HISS+SOC run on stannite-type Cu2ZnSiTe4, -2.4% (100) biaxial strain finished: computed E_g = 1.14 eV; vs experiment: unstrained Cu2ZnSiTe4 (tetragonal, I-42m): band gap = 1.47 eV
r2SCAN meta-GGA run on ScPd3Cu2 [Cmmm] finished: computed E_g = 0.00 eV
r2SCAN meta-GGA run on MoNiIr2 [Pmmn] finished: computed E_g = 0.00 eV
HSE06 hybrid DFT run on Mg9InSi2 [P4/mmm] finished: computed E_g = 0.00 eV
HSE06 hybrid DFT run on Ba2GaSnN [P21/m] finished: computed E_g = 0.11 eV
r2SCAN meta-GGA run on Ca3NiSi6 [R-3m] finished: computed E_g = 0.00 eV
r2SCAN+U run on beta-Fe2O(PO4) [I41/amd] finished: computed E_g = 0.00 eV
DFT (PBEsol) run on MgZnO2 [P3m1], 2/2 superlattice finished: computed E_g = 1.53 eV; vs experiment: MgZnO2 (alloy, P63mc): band gap = 4.5 eV (film)
HSE06 hybrid DFT run on Ba2SnPbO6 [C2/m] finished: computed E_g = 1.42 eV
HSE06 hybrid DFT run on 6H-cadmium iodide [P-3m1] finished: computed E_g = 3.14 eV; vs experiment: CdI2 (phase not stated): band gap = 3.48 eV
r2SCAN meta-GGA run on La4Rh2Zn5 [P2/m] finished: computed E_g = 0.00 eV
optPBE-vdW run on In4GaP5 [I-4], (100) face, 18.3-Å-thick slab finished: computed E_g = 1.02 eV; vs experiment: bulk Ga0.2In0.8P (alloy, F-43m): band gap = 1.54 eV (single crystal, 300 K, direct, absorption)
HSE06 hybrid DFT run on CePdSb2 [P4/nmm] finished: computed E_g = 0.00 eV
PBEsol+DMFT run on Mn2Fe5Al [I4/mmm] finished: computed E_g = 0.00 eV
PBEsol0 run on NH4At [Imm2], -1% (001) biaxial strain finished: computed E_g = 4.46 eV
HSE06 hybrid DFT run on Li2V(CO3)2 [P21/c] finished: computed E_g = 4.12 eV